[HSE06] Pt₄B in R3̄m: calculated band gap = 0.00 eV
[SOGGA11] AuIn₂ in Pnma, -2% biaxial strain in the (010) plane: calculated band gap = 0.00 eV [observed: unstrained AuIn2 (Fm-3m): band gap = 0 eV (a metal, no gap)]
[HSE12s] In₃AlAsSb₃ in Amm2: calculated band gap = 0.41 eV
[HSE06] Hf2Cu2Ga in P4/mbm: calculated band gap = 0.00 eV
[HSE06] Sn₂Pt₂S₇Te in Cm: calculated band gap = 1.12 eV
[HSE12s] half-Heusler ZrIrAs in F-43m, (110) surface, 12.9 Å film: calculated band gap = 0.30 eV
[r2SCAN+U] Ca2ZnFeO6 in R-3: calculated band gap = 0.00 eV
[HSE06] ZrSe₂S in P2₁/m: calculated band gap = 1.27 eV
[mBEEF] Hf2Sn in I4/mmm, (001) surface, 14.4 Å film: calculated band gap = 0.00 eV
[PBEsol0] SiSb₄Se₇ in P3̄m1 (remark: doubtful): calculated band gap = 0.77 eV
[PBEsol+DMFT] Sr₂Mo₃O₈ in C2/m: calculated band gap = 0.00 eV
[HSE06] Cs₂LiAlAs₂ in Ibam: calculated band gap = 2.15 eV
[HSE06] CuAuGa2Se4 in I-4: calculated band gap = 0.86 eV
[HISS+SOC] NbMo₂ in P3̄m1: calculated band gap = 0.00 eV
[HSE06] RbAuH₂ in I4/mcm: calculated band gap = 2.16 eV
[r2SCAN+rVV10] Ag2CdCl5 in Cmcm: calculated band gap = 0.00 eV
[r2SCAN+rVV10] phosphorus tribromide in Pnma: calculated band gap = 3.29 eV
[HSE06] LaCo₂Ge₂ in I4/mmm: calculated band gap = 0.00 eV
[r2SCAN+rVV10] Sn₂WO₅ in P2₁/c: calculated band gap = 2.21 eV
[mBEEF] wurtzite-derived β-copper gallium oxide, -0.8% uniaxial strain along [001]: calculated band gap = 0.29 eV [observed: unstrained CuGaO2 (Pna21): band gap = 1.47 eV (powder, diffuse reflectance absorption edge)]
[HSE06] KHgPuS₃ in Cmcm: calculated band gap = 1.92 eV
[r2SCAN] Sr₂CePtO₆ in P2₁/c: calculated band gap = 1.65 eV
[HSE06+D3(BJ)] C₁₀H₈Br₂Cl₂P₂Pt in P1̄: calculated band gap = 2.86 eV
[r2SCAN+rVV10] Ba6CaAu in I4/mmm: calculated band gap = 0.00 eV